First-principles data

crystal  symmetry  functional  result  observed
monoclinic PbTiOF₄  C2  HSE06  calculated least direct gap 5.29 eV; calculated band gap with spin-orbit coupling 5.05 eV  -
tetragonal Tl₅S₂I  P4/mbm  HSE06  calculated least direct gap 0.96 eV  -
CsGeBr3  Pmn21  HSE06  calculated least direct gap 4.26 eV  -
monoclinic potassium chromium vanadium oxide K₃Cr₂VO₆  C2/m  r2SCAN  calculated least direct gap 0.74 eV  -
tetragonal lithium strontium scandium arsenide LiSrScAs₂  I-4m2  HSE06  calculated least direct gap 1.23 eV  -
Na3Si5B36O12(BO3)  Cm  r2SCAN+rVV10  calculated least direct gap 1.67 eV  -
ilmenite-type AgSbO₃  -  r2SCAN  calculated least direct gap 0.70 eV  AgSbO3 (Fd-3m): band gap = 2.3 eV (powder, spectroscopic ellipsometry)
LiAlSiS4  P222  r2SCANh  calculated least direct gap 4.16 eV; density 2.20 g/cm³  -
BaPb2F6  Immm  HSE06  calculated least direct gap 6.30 eV  -
BaAlGeH  P3m1  HSE06  calculated least direct gap 1.64 eV  -
Na2BeI4  Fddd  HSE06  calculated least direct gap 4.59 eV; calculated band gap with spin-orbit coupling 4.32 eV  -
monoclinic Lu₂NCl₃  P2₁/m  HSE06  calculated least direct gap 4.39 eV; density 6.03 g/cm³  -
tetragonal barium beryllium nitride BaBe₂N₂  I4/mcm  HSE06  calculated least direct gap 2.38 eV  -
rhombohedral KLu(SO₄)₂  R-3  r2SCAN  calculated least direct gap 6.68 eV  -
monoclinic CdIn₂Te₂Se₂  C2  HSE06  calculated least direct gap 1.55 eV  -
rhombohedral Li₂Hf(CN₂)₃  R-3c  HSE06  calculated least direct gap 3.86 eV  -